Crystal  Space group  Case  Functional  Static dielectric constant  measured
Sr4Cl5F3  Pm  -  DFT-r2SCAN  9.2  -
AlBN2  P-4m2  -  DFT-PBE  10.6  -
lithium tetraborate (Li2B4O7)  I4_1cd  -  DFT-PBEsol  6.2  static permittivity 8.2 (single crystal, SAW substrate)
MgZnO2  P3m1  +1% biaxial strain in the (0001) plane  DFT-PBE  8.1  -
sodium hydroxide (NaOH)  P2_1/c  -  r2SCAN+rVV10  6.8  -
alpha-gallium nitride  -  on the lattice of AlN  DFT-PBE  9.4  unstrained GaN (2H, P63mc): static permittivity 8.9
NaCl-type thallium bromide  -  -  DFT-r2SCAN  17.4  TlBr (BCC, Pm-3m): static permittivity 29.8 (300 K)
Ga2AlSb3  Imm2  -  DFT-r2SCAN  14.6  -
KTlO  C2/m  -  r2SCAN+rVV10  9.3  -
Li2TlSb  Fm-3m  -  DFT-HSE06  130.6  -
boron oxide (B2O3)  P6_1  -  DFT-r2SCAN  6.8  B2O3 (amorphous): static permittivity 3.2 (trace sodium oxide impurity)
molybdenum trioxide (MoO3)  Ama2  -  PBE+D3(BJ)  10.3  MoO3 (Pnma): static permittivity 18 (298 K, at 1-40 kHz)
GaAl3N4  Pm  -1% biaxial strain in the (010) plane  DFT-r2SCAN  8.4  -
MgCdSn2O6  R3  -  DFT-PBE  12.4  -
rock-salt BaTe  Fm-3m  -4.5% uniaxial strain along [111], other dimensions held  DFT-PBEsol  12.3  -
bismuthinite (bismuth sulfide)  -  -  DFT-r2SCAN  63.8  static permittivity 100 (single crystal)
clinopyroxene zinc metasilicate  C2/c  -  r2SCAN+rVV10  8.1  -
MoSSe  P63mc  +0.75% biaxial strain in the (0001) plane  PBE+D3(BJ)  14.1  -
TeCl  C2/m  -  r2SCAN+rVV10  42.9  -
cubic potassium tantalate  -  -3% uniaxial strain along [111]  DFT-r2SCAN  552.9  unstrained KTaO3 (cubic perovskite, Pm-3m): static permittivity 4000 (ceramic, 10 K, LCR meter dielectric spectroscopy)
boron subphosphide (B6P)  R-3m  -  DFT-PBEsol  7.9  -
magnesium phosphide (Mg3P2)  P-3m1  -1% biaxial strain in the (0001) plane  DFT-PBEsol  20.1  -
magnesium indium selenide (MgIn2Se4)  Imma  -  r2SCAN+rVV10  14.7  -
BABF (BaAl(BO3)F2)  P-62c  -  DFT-r2SCAN  8.9  -
K3AgBr4  R3m  -  r2SCAN+rVV10  4.7  -
ZnGeCl4  P2_1/c  -  r2SCAN+D4  9.4  -
pyrite-type platinum diphosphide  -  -1.5% biaxial strain in the (001) plane  DFT-PBEsol  21.6  -
rubidium iodide (RbI)  Fm-3m  on the lattice of RbBr  revPBE  4.7  unstrained RbI (NaCl structure, Fm-3m): static permittivity 4.79 (200 K)
lanthanum oxyselenide (La2O2Se)  P-3m1  +0.5% biaxial strain in the (10-10) plane  DFT-PBEsol  16.5  -
Ba2ZrTiO6  Fm-3m  started as Fm-3m  DFT-PBEsol  108.7  -
Zn2SSe  R3m  -  DFT-PBEsol  9.7  -
GeSiO4  Cmmm  +0.8% biaxial strain in the (001) plane  DFT-PBEsol  12.8  -